Calculated properties

When Sr$_4$Pd$_2$In$_3$ [#12] is calculated with DFT-r2SCAN, the Im ε$_{inter}$ at ħω = 3 eV is 5.6 and the Im ε$_{inter}$ at ħω = 5 eV is 3.4.
When TlCr(SO4)2 [P-3] is calculated with r²SCAN+U, the VB effective density of states at 300 K is 1.3e+21 per cm³, the separation of the two highest valence bands in the VBM spin channel is 0.07 eV and the splitting between the highest spin-up and highest spin-down valence states is 0.36 eV.
When Ag5(PO4)F2 [Amm2] is calculated with DFT-r2SCAN, the hole effective mass along the a axis is 0.81 m₀, the effective mass of holes in the c direction is 2.5 m₀ and the hole effective mass along [010] is 18 m₀.
We ran r²SCAN+rVV10 on Sr$_3$ZnO [#221] and found that its Drude plasma energy ħΩ_p is 2.83 eV, its root mean square (RMS) electron velocity on the Fermi surface is 3.27 ×10⁵ m/s and its ρ$_{0λ}$ product is 23.9 ×10⁻¹⁶ Ω m².
When P4$_2$/mnm GeO$_2$(101) deposited on P2$_1$/c La$_2$Si$_2$O$_7$(001) is calculated with r²SCAN+rVV10, the ideal work of separation (W$_{sep}$) is 1.74 J m⁻², the minimum interfacial distance is 1.83 Å and the interfacial dipole is 0.756 eV.
We ran revPBE on L12 TaRh$_3$ [#221] and found that its lattice parameter along the a axis is 3.907 Å. Experimentally, it has a = 3.86 Å.
When Li4MgRh3O8 [R-3m] is calculated with DFT-r2SCAN, the Rh 4d PDOS at E$_F$ (states/eV/Rh atom) is 0.23 and the O 2p PDOS at E$_F$ (states/eV/O atom) is 0.051.
We ran DFT-HSE06 on HfSn$_3$O$_8$ [#121] and found that its cell volume per atom is 11.3 Å³/atom.